DFT results

Formula; Symmetry; Case; Functional; Remark; Calculated VBM–CBM gap [eV]; lab value
BaSr2W2O9; #166; -; DFT (r2SCAN); -; 3.1; -
elemental bismuth; #194; -; DFT-PBEsol; -; 0.0; Bi (phase not stated): band gap 0.8 eV (monolayer, planar honeycomb bonded to SiC(0001), topologically nontrivial gap)
HfB2O5; #125; -; DD-r2SCANH with spin-orbit coupling; -; 8.3; -
indium monoarsenide; -; -; SCAN; -; 0.0; band gap 0.35 eV (zincblende, 300 K)
CsHgI3; #25; -; hybrid DFT (HSE06); -; 2.2; -
YSc2InN4; #139; uniaxial [110] strain of -4.5%; HSEsol; -; 1.4; -
cooperite (platinous sulfide); -; -; PW91+SOC; -; 0.5; optical gap 1.4 eV (at an unstated temperature, by diffuse reflectance)
alpha-dimagnesium silicate; -; -; an optimally tuned hybrid; -; 8.7; band gap 8.7 eV (forsterite, 300 K, normal-incidence specular reflectance)
BaHfF6; Cmme; -; PBE0; -; 10.2; -
W2GeSi3; #99; -; DFT-PBEsol; -; 0.0; -
garnet-type Ca3In2Si3O12; -; -; hybrid DFT (HSE06); -; 5.7; -
Ga3AlAs4; #121; -; DFT (LDA); -; 0.8; Ga0.75Al0.25As (alloy, F-43m): band gap 1.81 eV (film, 300 K, direct, reflectivity)
cubic zinc(II) sulfide; -; 6 GPa; GW (G0W0@PBE); -; 3.7; ZnS (β, F-43m) at ambient pressure: band gap 3.66 eV
GeSSe; P3m1; sheet, 2 layers; TPSS; doubtful: so small a gap may close between the k-points; 0.0; -
lithium metathioborate; #122; -; GW (G0W0@r2SCAN); -; 4.0; -
Tl2Ga2Te3; R-3m; -; DFT-PBEsol; -; 0.0; -
Nd2CoNiGa2; Pmc21; -; DFT-PBE; 4f levels left out; 0.0; -
zinc-blende GaP; F-43m; -; HSE06@PBE; -; 2.2; band gap 2.26 eV (cubic, 300 K)
tripotassium arsenide; #194; -; hybrid DFT (HSE06); -; 0.7; -
LiCaSb; #189; -; hybrid DFT (HSE06); -; 1.5; -
Ho3ScS6; #148; -; r2SCAN+rVV10; 4f levels left out; 2.4; -
RuOF3; Cmcm; -; r2SCAN+rVV10; -; 0.4; -
K3Au2F9; #12; -; DFT-PBEsol; -; 1.0; -
HfSSe; #10; -; PBE+D3(BJ); -; 0.4; -